formula	symmetry	case	theory	volume [Å³ per atom]	observed
NaGa4	I4/mmm	-	r²SCAN	19.6	volume = 19.96 Å³/atom (diffraction)
LiC6	P6/mmm	-	r2SCAN+rVV10	8.3	-
Au$_{2}$BaZn$_{2}$	P4/nmm	-	r²SCAN	22.7	-
AlB2-type MgB2	P6/mmm	-	SCAN	9.4	volume = 9.68 Å³/atom (diffraction)
AcCr$_{2}$KO$_{8}$	P$\bar{3}$m1	-	r²SCAN	19.4	-
RuP4	P41212	-	r²SCAN	15.5	RuP4 (P-1): volume = 15.44 Å³/atom (diffraction)
Hf$_{3}$O	R$\bar{3}$c	-	MACE-MPA-0 (machine-learned potential)	17.1	-
GaRhRuZr	F$\bar{4}$3m	-	HISS	15.1	-
BeGa2GeAs4	I-42m	-	r²SCAN	21.3	-
CuPt-type GaInP$_{2}$	-	-	r²SCAN	23.0	-
Cs$_{2}$MgS$_{3}$	Cc	-	r2SCAN+rVV10	32.5	-
CuInSSe	Pmm2	1/1 superlattice	MS2	22.7	-
wurtzite MgTe	P63mc	-	r²SCAN	33.8	volume = 33.00 Å³/atom (diffraction)
BaGa$_{2}$O$_{6}$Ti	C2/m	-	r²SCAN	11.8	-
SrPdF4	I4/mcm	-	r²SCAN	15.1	-
Fe$_{2}$S$_{4}$Tl$_{3}$	Pnma	-	r²SCAN	25.1	volume = 24.50 Å³/atom (diffraction)
SnSc6Te10	R-3m	+3% biaxial strain in the (0001) plane	rVV10	32.3	-
Ta5Mn4Pd	P4/mmm	-	r²SCAN	14.6	-
C$_{8}$H$_{10}$N$_{2}$O$_{7}$S	P$\bar{1}$	-	r2SCAN+rVV10	9.6	-
GeMnMo	I4/mmm	-	r²SCAN	14.7	-
BaIn$_{2}$P$_{2}$	P2$_{1}$/m	-	r2SCAN+rVV10	27.2	volume = 26.92 Å³/atom (90 K, diffraction)
BiCs$_{4}$Cu$_{6}$F$_{22}$Sb	Cm	-	HSE06	17.7	-
Hf$_{6}$P$_{3}$S$_{2}$Se$_{4}$	C2/m	-	BEEF-vdW	22.7	-
AuAsO2	C2/m	-	SevenNet-l3i5 (machine-learned potential)	15.4	-